tetragonal barium silver tantalum oxide (BaAg2Ta2O7) (I4/mmm, #139)
functional: DFT-r2SCAN
volume: 14.2 Å³ per atom

monoclinic cesium gold selenide (CsAuSe3) (C2/c, #15)
functional: r2SCAN+rVV10
mean Bader charge (Cs): 0.82 e
mean Bader charge (Au): -0.08 e
mean Bader charge (Se): -0.25 e

PdCuSc2 (Fm-3m)
functional: DFT-HSE06
remark: doubtful: it includes the strain energy of another functional's geometry
formation energy: -0.67 eV per atom

orthorhombic rubidium vanadium oxide (Rb2VO3) (Cmcm, #63)
functional: r2SCAN+U
hole mass (along c): 17 m_e

Ag3PSe4 (P-43n)
functional: DFT-r2SCAN
remark: has imaginary modes
static dielectric constant: 13.2

triclinic CuSe2Br6 (P-1, #2)
functional: r2SCAN+rVV10
electron density of states mass: 3.5 m_e
effective density of conduction states at 300 K: 1.6e+20 per cm³
distance to the next conduction band of its spin: 0.92 eV
hole mass: 2.5 m_e
hole density of states mass: 4.7 m_e
effective density of valence states at 300 K: 2.6e+20 per cm³

monoclinic mercury zinc selenide (HgZn2Se3) (Cc, #9)
functional: DFT-PBEsol
hole mass (harmonic mean over directions): 0.103 m_e
shear modulus (Hill average): 23.03 GPa
Young's modulus (Hill average): 61.26 GPa
Poisson's ratio (Hill average): 0.330
longitudinal speed of sound in a polycrystal: 3.743 km/s
transverse speed of sound in a polycrystal: 1.885 km/s

monoclinic Cd3O2S (Cc, #9), N-for-O substitution (N_O), 4a site (0.41, 0.26, 0.64), most favorable growth conditions for the defect
functional: r2SCAN with HSE06 band edges
remark: further charges may be stable
formation energy with Fermi level in mid gap: 2.94 eV

tetragonal LaRhAsO (P4/nmm, #129)
functional: MACE-MPA-0 (machine-learned potential)
formation energy: -2.03 eV per atom

HgP2 (P63/mmc)
functional: r2SCAN+D3(BJ)
remark: without LO-TO splitting
highest zone-center phonon: 541 cm⁻¹

cubic intermetallic ScPdSn (F-43m, #216)
functional: vdW-DF3-opt1
volume: 21.1 Å³ per atom

monoclinic sodium iron selenide (NaFeSe2) (C2/c, #15)
functional: DFT-r2SCAN
electron density of states mass: 5.5 m_e
effective density of conduction states at 300 K: 3.3e+20 per cm³
distance to the next conduction band of its spin: 0.06 eV
hole mass: 1.8 m_e
hole density of states mass: 5.3 m_e
effective density of valence states at 300 K: 3e+20 per cm³

cubic thulium titanium oxide (Tm2Ti2O7) (Fd-3m, #227), Zr-for-Tm substitution (Zr_Tm)
functional: r2SCAN with HSE06 band edges
remark: 4f levels left out
transition level above valence band (+1/-1): 3.62 eV
transition level below conduction band (+1/-1): 0.79 eV

trigonal lanthanum hafnium niobium oxide (LaHfNbO6) (P-31c, #163), T = 600 K
functional: DFT-r2SCAN
frequency below which heat is carried in 100 nm grains (50%): 57 cm-1
frequency below which heat is carried in 100 nm grains (90%): 242 cm-1

hexagonal Sr3Co(CN)3 (P63/m, #176)
functional: GW (G0W0@r2SCAN)
theoretical least direct gap: 2.42 eV
quasiparticle weight at valence top: 0.76
quasiparticle weight at conduction bottom: 0.78
theoretical band gap with spin-orbit coupling: 2.08 eV
theoretical least direct gap with spin-orbit coupling: 2.42 eV

trigonal Se (P3121, #152), substitutional N (N_Se)
functional: DFT-HSE06
transition level above valence band (+1/0): 0.14 eV
transition level below conduction band (+1/0): 1.43 eV
transition level above valence band (0/-1): 0.71 eV
transition level below conduction band (0/-1): 0.86 eV

S substituting for As at the Al(001)/GaAs(001) interface, As-terminated, at a coverage of 1.56 × 10¹⁴ atoms cm⁻²
functional: DFT-r2SCAN
remark: an idealized interface; this method failed its lab check on Si and Ge
energy relative to the main interface site (in place of As, in the interior of GaAs): 0.95 eV
energy relative to the main interface site (in place of As, in the seventh atomic layer of GaAs): 0.77 eV
energy relative to the main interface site (in place of As, in the third atomic layer of GaAs): 0.37 eV
energy relative to the main interface site (in place of As, in the first atomic layer of GaAs): 0.00 eV

monoclinic KCrP2Se5S2 (C2, #5)
functional: r2SCAN+rVV10
volume: 25.8 Å³ per atom

BaRuSn3 (I4mm)
functional: DFT-r2SCAN
states at the Fermi level: 0.78 per eV per atom

cubic intermetallic Ni3Al7 (Im-3m, #229), (110)-oriented surface, Al termination above Ni
functional: DFT-r2SCAN
work function: 4.34 eV

SrHfTeO6 (P312)
functional: DFT-r2SCAN
formation energy: -2.65 eV per atom

cubic copper iron fluoride (CuFeF6) (Fm-3m, #225)
functional: r2SCAN+U
shear modulus: 55.3 GPa
Young's modulus: 143 GPa
Poisson ratio: 0.29
density: 3.57 g/cm³
hydrostatic bulk modulus: 116 GPa
universal anisotropy index: 2.7

Sr5Ta4O15 (P-3c1), Sr migration by the interstitial mechanism, charge: 2, path: the easiest
functional: HSE06 on a learned potential's paths
migration barrier: 0.34 eV

hexagonal intermetallic YbAu2 (P6/mmm, #191)
functional: DFT-PBEsol
formation energy: -0.83 eV per atom

parkerite (Ni3Bi2S2)
functional: DFT-r2SCAN
volume: 18.4 Å³ per atom
experimental value: volume 18.28 Å³/atom (diffraction)

orthorhombic Ag2GeTeS2 (Imm2, #44), conduction electrons
functional: r2SCAN+SOC
remark: The undoped crystal's own electrons and holes change the coefficient by 10 μV/K or more up to 10¹⁸ per cm³ at 600 K and up to 10¹⁹ at 900 K, and the second set's often at heavier doping and lower temperature too. Those values hang on the gap, and on giving electrons and holes the same relaxation time. r2SCAN usually makes a gap too narrow. HSE06 gives these bands a gap of 0.97 eV
Seebeck coefficient at 300 K (doping 1e+18 per cm³): -255 μV/K
Seebeck coefficient at 300 K (doping 1e+19 per cm³): -123 μV/K
Seebeck coefficient at 300 K (doping 1e+20 per cm³): -96 μV/K
Seebeck coefficient at 300 K (doping 1e+21 per cm³): -24 μV/K

tetragonal cadmium zinc tin arsenide (CdZnSn2As4) (I-4, #82), conduction electrons
functional: r2SCAN+SOC
remark: The undoped crystal's own electrons and holes change the coefficient by 10 μV/K or more up to 10¹⁸ per cm³ at 600 K and up to 10¹⁸ at 900 K, and the second set's often at heavier doping and lower temperature too. Those values hang on the gap, and on giving electrons and holes the same relaxation time. r2SCAN usually makes a gap too narrow. HSE06 gives these bands a gap of 0.45 eV
highest power factor over relaxation time (with a coefficient of at least 100 microvolt per K, 300 K): 0.37 ×10¹⁰ W/(m K² s)
highest power factor over relaxation time (with a coefficient of at least 100 microvolt per K, 600 K): 1.1 ×10¹⁰ W/(m K² s)
highest power factor over relaxation time (with a coefficient of at least 100 microvolt per K, 900 K): 3.6 ×10¹⁰ W/(m K² s)

orthorhombic MgZnAlO2(BO3) (Pbam, #55)
functional: DFT-HSE06
bulk modulus in HSE06: 186 GPa
shear modulus in HSE06: 89 GPa
Young's modulus in HSE06: 231 GPa

monoclinic HfNb4Si2Sb (C2/m, #12)
functional: DFT-r2SCAN
volume: 17.4 Å³ per atom

orthorhombic potassium sodium rhenium hydride (KNaReH9) (Pnma, #62)
functional: DFT-r2SCAN
rms displacement at 298 K (K, a): 0.151 Å
rms displacement at 298 K (K, b): 0.144 Å
rms displacement at 298 K (K, c): 0.152 Å
rms displacement at 298 K (Na, a): 0.157 Å
rms displacement at 298 K (Na, b): 0.154 Å
rms displacement at 298 K (Na, c): 0.151 Å

tetragonal strontium iridium phosphide (SrIr4P3) (P4/mmm, #123)
functional: DFT-r2SCAN
shear modulus: 63.9 GPa
Young's modulus: 167 GPa
Poisson ratio: 0.30
density: 11.6 g/cm³
hydrostatic bulk modulus: 125 GPa
universal anisotropy index: 2.8

hexagonal rhenium technetium carbide (Re4TcC3) (P-6m2, #187)
functional: DFT-PBEsol
bulk modulus: 422 GPa